Simulation summary

r2SCAN+rVV10 predicts that the (11-20) surface of LiSr3AlSb2Se2 (R3m) has a surface energy of 0.74 J/m².

r2SCAN+rVV10 predicts that Hf$_{0.35}$Ti$_{0.35}$Zr$_{0.3}$O$_2$ glass (remark: a learned potential made the glass) has a c$_v$ (harmonic, 500 K) of 0.478 J/g·K and a c$_v$ (harmonic, 600 K) of 0.495 J/g·K.

MACE-MPA-0 (machine-learned potential) predicts that tetragonal InRh$_5$Ta$_4$ (No. 123) (remark: without LO-TO splitting) has a highest phonon wavenumber at q = 0 (without LO–TO splitting) of 170 1/cm.

r2SCAN + SOC predicts that conduction electrons in tetragonal Sn$_2$CdBeAs$_4$ (No. 82) (remark: The undoped crystal's own electrons and holes change the coefficient by 10 μV/K or more up to 10¹⁸ per cm³ at 900 K, and the second set's often at heavier doping and lower temperature too. Those values hang on the gap, and on giving electrons and holes the same relaxation time. r2SCAN usually makes a gap too narrow. HSE06 gives these bands a gap of 0.77 eV) has a thermoelectric power at 600 K and a carrier density of 1e+18 cm⁻³ of -330 uV/K, a thermoelectric power at 600 K and a carrier density of 1e+19 cm⁻³ of -202 uV/K and a thermoelectric power at 600 K and a carrier density of 1e+20 cm⁻³ of -109 uV/K.

r2SCAN gives monoclinic PtCo (No. 12) a single-crystal elastic constant C44 of 72.8 GPa, a single-crystal elastic constant C55 of 74.2 GPa, a single-crystal elastic constant C66 of 35.2 GPa, a single-crystal elastic constant C15 of 41.9 GPa, a single-crystal elastic constant C25 of -13.1 GPa and a single-crystal elastic constant C35 of -21.8 GPa.

r2SCAN gives double perovskite MoCaSr$_2$O$_6$ a G-modulus of 63 GPa and a Young's modulus E of 163 GPa.

a Pourbaix diagram (r2SCAN, with tabulated energies of ions and oxides) gives tetragonal Co$_2$NdB$_2$ (No. 139) (pH: 7) a thermodynamic driving force for aqueous decomposition at pH 7 and a potential of 1.23 V of 5.29 eV per atom, a fraction of non-O, non-H atoms dissolved or released as gas at pH 7 and 1.23 V of 60 % and a volume ratio of oxygen-containing solid products to the parent phase at pH 7 and 1.23 V of 1.0.

r2SCAN + SOC predicts that monoclinic MgSiAsP (No. 9) has an intrinsic Seebeck coefficient along the direction of highest electrical conductivity at 900 K of -316 uV/K, a Seebeck coefficient α without doping (second most conductive axis, T = 900 K) of -400 uV/K and a S (undoped, third-best conducting axis, 900 K) of -446 uV/K.

r2SCAN predicts that F6 Rh1 Y1 (R-3, #148) has a m$_e$* (∥ ab) of 2.4 m_e and an effective electron mass in the c direction of 2.1 m_e.

r2SCAN gives orthorhombic TiHfC (No. 59) an electric field gradient V$_{zz}$ at Hf of 27.6 ×10²¹ V/m², a Hf-site field-gradient asymmetry parameter of 0.14, a Hf NQCC (absolute value) of 2248 MHz, a highest nuclear quadrupole resonance frequency of hafnium of 481 MHz, an electric field gradient V$_{zz}$ at Ti of -5.16 ×10²¹ V/m² and a Ti-site field-gradient asymmetry parameter of 0.20.

r2SCAN+rVV10 gives the hexagonal Dy(0001)/zircon-type HfSiO$_4$(100) interface (remark: this method failed a lab check: work of separation) an interface separation energy of 1.88 J/m².

r2SCAN+rVV10 shifted to the HSE06 gap predicts that orthorhombic Li$_2$RbAs (No. 59) has a RI at 589 nm (along a) of 2.55, an index of refraction for b-polarized light (589 nm) of 2.77 and a refractive index n in the crystallographic c direction at λ = 589 nm of 2.89.